Computed values

Calculations on ZrTiMoPd (space group F-43m) with DFT-r2SCAN yield a bulk modulus of 169 GPa. With DFT-r2SCAN, we obtain for FeCu3Al6 (space group P-3m1) a bulk modulus of 120 GPa. With r²SCAN+rVV10, we obtain for Mn3Po2Te (space group Pmmn, no. 59) a bulk modulus of 19 GPa. Calculations on AgGaSeS (space group Pmm2, no. 25) (1/1 SL) with DFT-HSE06 yield a bulk modulus of 60 GPa. With DFT-PBEsol, we obtain for La3Co (space group Pnma, no. 62) a bulk modulus of 39 GPa. With PET-OMat-S (machine-learned potential), we obtain for Sc6BC (space group P2/m) (1 + 1 superlattice) a bulk modulus of 59 GPa. With r²SCAN+rVV10, we obtain for SrAl2SiS6 (space group C2/c, no. 15) a bulk modulus of 32 GPa. Calculations on BaPt2GeBi (space group P21/m, no. 11) with DFT-PBEsol yield a bulk modulus of 94 GPa. With MACE-MPA-0 (machine-learned potential), we obtain for Cr2MoCo (space group Fm-3m, no. 225) a bulk modulus of 203 GPa. With r²SCAN+rVV10, we obtain for MgAl3SiP5 (space group C222, no. 21) a bulk modulus of 88 GPa. With r²SCAN+rVV10, we obtain for CaZn(TeO3)2 (space group C2/c, no. 15) a bulk modulus of 31 GPa. Calculations on Y4In2O (space group I4/mmm, no. 139) with DFT-r2SCAN yield a bulk modulus of 71 GPa. Calculations on beta-HfB2O5 with MS2 yield a bulk modulus of 241 GPa. In experiments on HfB2O5 (P21/c), the bulk modulus is 223 GPa (single crystal, synchrotron single-crystal X-ray diffraction in a diamond anvil cell). Calculations on SrO3 (space group Aea2, no. 41) with DFT-r2SCAN yield a bulk modulus of 65 GPa. Calculations on Li2MnH4 (space group Cmmm, no. 65) with DFT-r2SCAN yield a bulk modulus of 31 GPa. With DFT-r2SCAN, we obtain for Ru2NbSn (space group I4/mmm, no. 139) a bulk modulus of 233 GPa. Calculations on BeCdSi2As4 (space group I-4, no. 82) with DFT-r2SCAN yield a bulk modulus of 75 GPa. With PET-MAD-S 1.6 (machine-learned potential), we obtain for Ti5Au (space group C2/m, no. 12) (remark: doubtful: it relaxed to a cell whose proportions differ from the given one's by over 8%) a bulk modulus of 114 GPa. Calculations on Pt2Cu3Zn4 (space group C2/m, no. 12) with DFT-r2SCAN yield a bulk modulus of 163 GPa. With r²SCAN+rVV10, we obtain for BaTeS3 (space group Pnma) a bulk modulus of 31 GPa. With DFT-r2SCAN, we obtain for Zr2Cu (space group C2/m) a bulk modulus of 109 GPa. Calculations on MgZn2HgSe4 (space group Aem2) with PET-OMAD-S (machine-learned potential) yield a bulk modulus of 54 GPa. Calculations on YZn11 (space group I41/amd, no. 141) with DFT-r2SCAN yield a bulk modulus of 97 GPa. Calculations on RhPtSn4 (space group P4/mmm, no. 123) with DFT-r2SCAN yield a bulk modulus of 110 GPa. With DFT-r2SCAN, we obtain for K2NbF7 (space group P21/c) a bulk modulus of 28 GPa. Calculations on Sc4Sb3S (space group Cmmm, no. 65) with DFT-r2SCAN yield a bulk modulus of 75 GPa. With DFT-r2SCAN, we obtain for Nb5O7 (space group Cmmm, no. 65) a bulk modulus of 220 GPa. Calculations on BaCaAu2P2 (space group P-3m1, no. 164) with PET-MAD-S 1.6 (machine-learned potential) yield a bulk modulus of 66 GPa. Calculations on BaPtAl2 (space group Cmcm, no. 63) with DFT-r2SCAN yield a bulk modulus of 62 GPa. Calculations on Y4Rh3 (space group I-43d) with DFT-r2SCAN yield a bulk modulus of 87 GPa. Calculations on Sr2Hf7O16 (space group R-3, no. 148) with DFT-r2SCAN yield a bulk modulus of 197 GPa. With r²SCAN+rVV10, we obtain for RbLuSe2 (space group R-3m, no. 166) a bulk modulus of 44 GPa.